Calculations on PtAuZn2 (P4/mmm) with DFT (PBE) yield a B0 of 139 GPa.
With DFT (PBE), we obtain for rock-salt rubidium iodide a B0 of 9 GPa. In experiments on RbI (Fm-3m), the bulk modulus is 10.6 GPa (300 K).
With r2SCAN+rVV10, we obtain for CsK2As (Fm-3m) a B0 of 18 GPa.
Calculations on CuPd3 (Pm-3m) with MEAM (force field) yield a B0 of 185 GPa.
Calculations on cobalt monoboride (CoB) (Pm-3m) with DFT (PBEsol) yield a B0 of 350 GPa.
With EAM (force field), we obtain for TaW7 (Im-3m) a B0 of 293 GPa.
Calculations on Rb2CaSnPo4 (Cmc2_1) with r2SCAN+rVV10 yield a B0 of 17 GPa.
With r2SCAN meta-GGA, we obtain for palladium silicide (Pd2Si) (Fm-3m) a B0 of 174 GPa.
With SevenNet-0 (machine-learned potential), we obtain for NbRu2Al (P4/mmm) a B0 of 221 GPa.
With r2SCAN meta-GGA, we obtain for eta-Fe5Si3 a B0 of 189 GPa. When it is measured, the bulk modulus is 172 GPa (Synchrotron XRD to 96 GPa).
Calculations on K3Au3Sb2 (R-3m) with r2SCAN+rVV10 yield a B0 of 25 GPa.
Calculations on Ba2ZnAs2 (Ibam) with r2SCAN meta-GGA yield a B0 of 41 GPa.